monoclinic Np2InF8 [C2/m, no. 12]
functional: r²SCAN
Np–F nearest-neighbor distance: 2.32 Å
In–F nearest-neighbor distance: 2.89 Å

orthorhombic Al2AgOCl5 [Pbca, no. 61]
functional: r²SCAN
volume per atom: 25.3 Å^3/atom
observed: volume = 24.83 Å³/atom (diffraction)

B2 RuSi
functional: r2SCAN+rVV10
magnetic moment per atom: 0.00 μB/atom

tetragonal Ir2RuTi3 [P4/mmm, no. 123]
functional: r²SCAN
shear elastic modulus: 93.9 GPa
Young's modulus of elasticity: 248 GPa
Poisson's ratio: 0.32
ρ: 11.8 g cm⁻³
bulk modulus under hydrostatic loading: 233 GPa
universal elastic anisotropy index: 0.25

monoclinic RbBS3 [P21/c, no. 14], T = 300 K
functional: r²SCAN
wavenumber below which vibrational modes carry 50% of the heat current: 63 cm-1
wavenumber below which vibrational modes carry 90% of the heat current: 258 cm-1

monoclinic Ga4Cu2Sr3 [C2/m, no. 12]
functional: r²SCAN
imaginary dielectric function ε2 (interband only) at 3 eV: 8.3
imaginary dielectric function ε2 (interband only) at 5 eV: 4.2

amorphous Al70Mg24Y6 oxide
functional: r2SCAN+rVV10
remark: a learned potential made the glass; this method failed its lab check; its conductivities tend to be low
thermal conductivity at 300 K from Allen-Feldman theory: 1.37 W/m·K
coefficient of thermal diffusivity at 300 K: 0.555 mm²/s

rhombohedral Rb3TeO3F3 [R3, no. 146]
functional: HSE06
computed VBM–CBM gap: 4.67 eV

film of Fd-3m MgAl2O4(110) on F-43m GaAs(110)
functional: r2SCAN+rVV10 with HSE06 band edges
valence-band edge of MgAl2O4 above that of GaAs: -4.05 eV
conduction-band edge of MgAl2O4 above that of GaAs: 1.91 eV

trigonal GaInN2 [P3m1, no. 156], ε_[0001] = -2%, uniaxial
functional: HSE06
computed minimum vertical band gap: 1.593 eV
ΔE vs. the undeformed cell: 4.707 meV/atom
σ_uniaxial (tensile > 0): -5.556 GPa
observed: In0.5Ga0.5N (alloy, wurtzite, P63mc): band gap = 1.75 eV (film, 295 K, optical absorption)

K2Zn3ScF12 [R-3m]
functional: r²SCAN
Zn–F nearest-neighbor distance: 1.93 Å
Sc–F nearest-neighbor distance: 2.01 Å
K–F nearest-neighbor distance: 3.00 Å

2D heterostructure HfS3/MoSTe
functional: r2SCAN+rVV10 with HSE06 band edges
remark: unreliable, as it has next to no gap
conduction-band edge of HfS3 above that of MoSTe: -1.072 eV